First-principles data

compound	space group	system	lab value	method	remark	volume [Å³/atom]
EuYbCu2Sb2	P-3m1	-	-	r²SCAN	-	23.5
Sr2Ag3InGa4	P-4m2	-	-	r²SCAN	-	22.4
BaPdCuGa2	P4/nmm	-	-	r²SCAN	-	21.2
Zn4SeSPo2	I-4	+2% uniaxial strain along [110]	-	PBEsol+D3	-	25.4
PtNi3	I4/mmm	spins alternating (100) planes	-	PBEsol	-	11.6
Ba3Mg3Al8	Immm	-	-	r²SCAN	-	25.4
face-centered cubic hafnium	-	-	Hf (P63/mmc): volume = 22.38 Å³/atom (diffraction)	r²SCAN	-	22.4
CoNiCuAl2	P3m1	-	-	OFR2	-	12.9
RbTl2MnBr6	P1	-	-	r²SCAN+U+rVV10	-	32.9
ZnGaAlSe4	I-4	-	-	PBEsol	-	23.5
FeNi12Sn3	P4/mmm	-	-	r²SCAN	-	12.1
SrPt6B2	P6/mmm	-	-	r²SCAN	-	16.8
Na3Tl2RuO6	C2/m	-	-	r²SCAN	-	13.0
NaCu(CO3)2	R-3	-	-	r²SCAN	-	10.1
LaCu2AlS4	I222	-	-	r²SCAN	-	19.7
RuCuAl2	P4/mmm	-	-	PBEsol	-	13.1
ScSbS	P4/nmm	+4.5% uniaxial strain along [001]	-	r²SCAN	-	22.5
Rb4Li4Te3Se	I4mm	-	-	r²SCAN	-	31.2
Fe2Co2Ni	I4/mmm	-	-	r²SCAN	-	11.4
VTiAs2	Pmc2_1	-	-	MACE-MPA-0 (machine-learned potential)	-	16.2
Sr3WCr2MnCu2	Cmcm	-	-	r²SCAN	-	25.8
KLiCdH4	P6_3	-	-	r²SCAN	-	16.0
PdAuF5	C2/c	-	-	r²SCAN	-	15.7
Li2RaSiSe4	I-42m	-	-	MS0	-	26.2
CaAuF5	P-1	-	-	B3LYP	doubtful: it relaxed to a cell whose proportions differ from the given one's by over 8%	19.4
RbBS2	R-3c	-	volume = 26.48 Å³/atom (diffraction)	r²SCAN+rVV10	-	26.5
Pb21CoV7O32(PO4)6	R3	-	-	r²SCAN+rVV10	-	14.2
ZnSiN2	R3m	-	-	PET-OMAD-S+D3(BJ) (machine-learned potential)	-	10.3
Pd6SbTe2	I4mm	-0.5% biaxial strain in the (001) plane	-	PET-OMAD-S (machine-learned potential)	-	18.6
MgLa2SnO6	R-3	+1.6% uniaxial strain along [0001]	-	PET-OMAD-S+D3(BJ) (machine-learned potential)	-	12.9
SbRh3	Pm-3m	-	-	OFR2	-	14.9
Lu3ScB8	P6/mmm	-	-	r²SCAN+SOC	-	10.8